Computed values

Cl6 Cs2 Ir1 K1 (space group Fm-3m, cubic), element: Cs
functional: a learned potential, harmonic, at constant volume, on a structure that the potential relaxed and DFT didn't
harmonic vibrational heat capacity at T = 298 K using a machine-learning force field (MLFF): 235 J/(mol K)

LiMgN (space group F-43m)
functional: LDA
lowest Γ-point phonon frequency excluding acoustic modes (imaginary reported as negative): 466.4 cm^-1
average linear thermal expansion coefficient at room temperature: 12.06 ×10⁻⁶ K⁻¹
macroscopic Grüneisen parameter at room temperature: 1.374
Cp (300 K): 54.00 J/(mol K)
entropy (298.15 K): 39.30 J/(mol K)

diamond-cubic Ge
functional: GGA-PBE
average linear thermal expansion coefficient at room temperature: 7.369 ×10⁻⁶ K⁻¹
macroscopic Grüneisen parameter at room temperature: 0.814
Cp (300 K): 23.41 J/(mol K)
entropy (298.15 K): 33.06 J/(mol K)
experiment: linear thermal expansion coefficient = 6 10⁻⁶/K (diamond, 298 K), Grüneisen parameter = 0.72 (298 K), heat capacity = 23.5 J/(mol K) (293 K), standard entropy = 31 J/(mol K) (298 K)

chalcopyrite AgInTe₂
functional: PET-OMAD-S (machine-learned potential)
average linear thermal expansion coefficient at room temperature: 11.06 ×10⁻⁶ K⁻¹
macroscopic Grüneisen parameter at room temperature: 1.088
Cp (300 K): 98.32 J/(mol K)
entropy (298.15 K): 188.36 J/(mol K)
experiment: linear thermal expansion coefficient = 4.3 10⁻⁶/K (chalcopyrite, polycrystal)

Ba1 N2 Si1 (space group Cmce, orthorhombic)
functional: PBEsol, quasi-harmonic to first order, at constant pressure, with the electrons' part, if any
constant-pressure heat capacity at room temperature calculated with PBEsol: 71.6 J/(mol K)

Hf1 S1 Si1 (space group P4/nmm, tetragonal), element: Si
functional: a learned potential, harmonic, at constant volume, on a structure that the potential relaxed and DFT didn't
harmonic vibrational heat capacity at T = 298 K using a machine-learning force field (MLFF): 65.4 J/(mol K)

NiCo2S4 (space group Fd-3m)
functional: PBEsol+DMFT at 600 K with a fixed double counting
percentage of magnetic-ion-derived states at the poorer edge of the DMFT gap Eg, reported as 0 if Eg is zero or set by a wide band: 0.0 %
electronic heat capacity coefficient by DMFT: 9.8 mJ/(mol K²)

Ba1 Ga1 Ge1 H1 (space group P3m1, trigonal)
functional: GGA-PBEsol
entropy (298.15 K): 120.96 J/(mol K)

C2 Ta1 Zr1 (space group R-3m, rhombohedral)
functional: GGA-PBEsol
lowest Γ-point phonon frequency excluding acoustic modes (imaginary reported as negative): 152.3 cm^-1
average linear thermal expansion coefficient at room temperature: 5.227 ×10⁻⁶ K⁻¹
α⊥c(300 K): 5.205 ×10⁻⁶ K⁻¹
linear thermal expansion coefficient parallel to the c axis at room temperature: 5.272 ×10⁻⁶ K⁻¹
macroscopic Grüneisen parameter at room temperature: 1.723
Cp (300 K): 75.16 J/(mol K)

Ag1 Al3 S5 (space group P1, triclinic)
functional: PBEsol, harmonic, at constant volume
isochoric heat capacity at T = 298 K from harmonic lattice dynamics (DFT-PBEsol): 192.6 J/(mol K)

LaRhIn5 (space group P4/mmm), element: In
functional: PBEsol, harmonic
ω_upper/ω_lower for the first phonon band gap (PBEsol, 1 if none): 1
ZPE (PBEsol): 20.8 meV/atom
S_vib (298 K, PBEsol): 298.2 J/(mol K)
isochoric heat capacity at T = 298 K from harmonic lattice dynamics (DFT-PBEsol): 170.1 J/(mol K)
average In vibrational frequency (PBEsol): 104 cm^-1
DFT-PBEsol per-axis ⟨u²⟩^(1/2) of In at T = 298 K: 0.099 angstrom

ThCr2B6 (space group Immm)
functional: PBEsol, quasi-harmonic to first order, at constant pressure, with the electrons' part, if any
constant-pressure heat capacity at room temperature calculated with PBEsol: 146.7 J/(mol K)

Al2 B6 Ti1 (space group R-3m, rhombohedral)
functional: GGA-PBEsol
average linear thermal expansion coefficient at room temperature: 8.108 ×10⁻⁶ K⁻¹
macroscopic Grüneisen parameter at room temperature: 1.631
Cp (300 K): 142.74 J/(mol K)
entropy (298.15 K): 103.23 J/(mol K)

Ag2 Al1 Sc1 (space group Fm-3m, cubic)
functional: PET-OMAD-S (machine-learned potential)
lowest Γ-point phonon frequency excluding acoustic modes (imaginary reported as negative): 97.51 cm^-1
average linear thermal expansion coefficient at room temperature: 16.91 ×10⁻⁶ K⁻¹
macroscopic Grüneisen parameter at room temperature: 2.159
Cp (300 K): 97.76 J/(mol K)
entropy (298.15 K): 150.36 J/(mol K)

3R-CuAlO₂, at 4 GPa
functional: PET-OMAD-S (machine-learned potential)
entropy (298.15 K): 65.48 J/(mol K)
experiment: CuAlO2 (R-3m) at ambient pressure: standard entropy = 16 cal/(mol K) (298 K)

cubic HgTe (space group F-43m, cubic)
functional: GGA-PBEsol
macroscopic Grüneisen parameter at room temperature: 0.604
Cp (300 K): 49.14 J/(mol K)
entropy (298.15 K): 106.24 J/(mol K)
experiment: Grüneisen parameter = -1.2 (limit T to 0 K, from thermal data), heat capacity = 53.8 J/(mol K) (300 K), standard entropy = 27 cal/(mol K) (298 K)

Ba3Ho2O6 (space group R-3c)
functional: a learned potential, harmonic, at constant volume, on a structure that the potential relaxed and DFT didn't
harmonic vibrational heat capacity at T = 298 K using a machine-learning force field (MLFF): 241 J/(mol K)

Nb1 P1 (space group I4₁md, tetragonal), at 3 GPa
functional: GGA-PBEsol
lowest Γ-point phonon frequency excluding acoustic modes (imaginary reported as negative): 190.9 cm^-1
average linear thermal expansion coefficient at room temperature: 4.848 ×10⁻⁶ K⁻¹
macroscopic Grüneisen parameter at room temperature: 1.359
Cp (300 K): 42.44 J/(mol K)
entropy (298.15 K): 40.88 J/(mol K)

chalcopyrite AgGaSe2 (space group I-42d)
functional: GGA-PBEsol
lowest Γ-point phonon frequency excluding acoustic modes (imaginary reported as negative): 25.42 cm^-1
average linear thermal expansion coefficient at room temperature: 4.875 ×10⁻⁶ K⁻¹
macroscopic Grüneisen parameter at room temperature: 0.543
Cp (300 K): 95.44 J/(mol K)
entropy (298.15 K): 162.92 J/(mol K)
experiment: linear thermal expansion coefficient = 6.5 10⁻⁶/K (chalcopyrite, 301 K, average over axes, X-ray powder diffraction), standard entropy = 159.6 J/(mol K) (298 K, EMF)

cryolite-type Na₃CrF₆, element: Cr
functional: PET-OMat, harmonic (on a structure that the potential relaxed and DFT didn't)
upper-to-lower edge frequency ratio of the lowest phonon band gap (machine-learning potential, 1 if no gap): 1.22
zero-point vibrational energy (ZPVE) from a machine-learning interatomic potential: 45.9 meV/atom
MLIP vibrational entropy S_vib at 298 K: 269 J/(mol K)
harmonic vibrational heat capacity at T = 298 K using a machine-learning force field (MLFF): 217 J/(mol K)
average vibrational frequency of Cr from a machine-learning potential: 330 cm^-1

cubic NbC, at 5 GPa
functional: GGA-PBEsol
average linear thermal expansion coefficient at room temperature: 5.096 ×10⁻⁶ K⁻¹
macroscopic Grüneisen parameter at room temperature: 1.863
Cp (300 K): 37.02 J/(mol K)
entropy (298.15 K): 34.14 J/(mol K)
experiment: NbC (Fm-3m): linear thermal expansion coefficient = 7.21 10⁻⁶/K (as a mean over that range, from 296 to 1,273 K, by optical dilatometry, on a dense, pure sample); NbC (Fm-3m) at ambient pressure: heat capacity = 36.9 J/(mol K) (300 K), standard entropy = 8.9 cal/(mol K) (298 K)

B2 Co2 La1 Ni1 (space group Cmmm, orthorhombic)
functional: PBEsol, harmonic
ω_upper/ω_lower for the first phonon band gap (PBEsol, 1 if none): 1.2
ZPE (PBEsol): 51.7 meV/atom
S_vib (298 K, PBEsol): 144.6 J/(mol K)

Br1 Cl3 K4 (space group Pm-3m, cubic)
functional: GGA-PBEsol
average linear thermal expansion coefficient at room temperature: 39.23 ×10⁻⁶ K⁻¹
macroscopic Grüneisen parameter at room temperature: 1.631
Cp (300 K): 206.08 J/(mol K)
entropy (298.15 K): 347.84 J/(mol K)

Mg2 Pb1 (space group Fm-3m, cubic)
functional: PET-OMAD-S (machine-learned potential)
lowest Γ-point phonon frequency excluding acoustic modes (imaginary reported as negative): 174.7 cm^-1
average linear thermal expansion coefficient at room temperature: 25.37 ×10⁻⁶ K⁻¹
macroscopic Grüneisen parameter at room temperature: 2.005
Cp (300 K): 74.70 J/(mol K)
entropy (298.15 K): 115.35 J/(mol K)
experiment: linear thermal expansion coefficient = 21.5 10⁻⁶/K (298 K), heat capacity = 72.43 J/(mol K) (300 K), standard entropy = 28.5 cal/(mol K) (298 K)

Ag1 Li2 Sn1 (space group F-43m, cubic)
functional: PET-OMAD-S (machine-learned potential)
lowest Γ-point phonon frequency excluding acoustic modes (imaginary reported as negative): 126.1 cm^-1
average linear thermal expansion coefficient at room temperature: 22.54 ×10⁻⁶ K⁻¹
macroscopic Grüneisen parameter at room temperature: 1.582
Cp (300 K): 94.16 J/(mol K)
entropy (298.15 K): 132.20 J/(mol K)

zinc-blende ZnS (space group F-43m)
functional: GGA-PBEsol
average linear thermal expansion coefficient at room temperature: 6.321 ×10⁻⁶ K⁻¹
macroscopic Grüneisen parameter at room temperature: 0.774
Cp (300 K): 45.16 J/(mol K)
entropy (298.15 K): 58.74 J/(mol K)
experiment: linear thermal expansion coefficient = 6.6 10⁻⁶/K (zinc blende, 298 K), Grüneisen parameter = -0.14 (zincblende, low-temperature limit, from thermal expansion), heat capacity = 11 cal/(mol K) (sphalerite, 298 K), standard entropy = 57.7 J/(mol K) (sphalerite, 298.15 K)

Ca1 Cu1 In1 P2 (space group P3m1, trigonal), temperature: 300
functional: PET-MAD, anharmonic (SCPH), at 300 K, on a structure that the potential relaxed and DFT didn't
equilibrium volume at room temperature (SCPH, MLIP): 20.93 Å³/atom
lattice vibrational entropy at room temperature (SCPH, ML force field): 159.0 J/(mol K)

Ge7 La1 Rh2 (space group Cmmm, orthorhombic)
functional: r2SCAN, harmonic, at constant volume
constant-volume heat capacity at 298 K (r2SCAN, harmonic approximation): 237 J/(mol K)

wurtzite BP, at 4 GPa
functional: GGA-PBEsol
entropy (298.15 K): 19.650 J/(mol K)
experiment: BP (zincblende, F-43m) at ambient pressure: standard entropy = 26.8 J/(mol K) (298.15 K)

As1 La1 Li1 Sb1 (space group P4/nmm, tetragonal)
functional: PBEsol, harmonic
ω_upper/ω_lower for the first phonon band gap (PBEsol, 1 if none): 1.83
ZPE (PBEsol): 32.4 meV/atom
S_vib (298 K, PBEsol): 138.8 J/(mol K)

CdGeP₂ chalcopyrite
functional: GGA-PBEsol
lowest Γ-point phonon frequency excluding acoustic modes (imaginary reported as negative): 59.43 cm^-1
average linear thermal expansion coefficient at room temperature: 5.028 ×10⁻⁶ K⁻¹
macroscopic Grüneisen parameter at room temperature: 0.664
Cp (300 K): 89.40 J/(mol K)
entropy (298.15 K): 121.72 J/(mol K)
experiment: linear thermal expansion coefficient = 3.2 10⁻⁶/K (300 K), standard entropy = 135.6 J/(mol K)

SrCaHg2O4 (space group R-3m)
functional: a learned potential, harmonic, at constant volume, on a structure that the potential relaxed and DFT didn't
harmonic vibrational heat capacity at T = 298 K using a machine-learning force field (MLFF): 167.2 J/(mol K)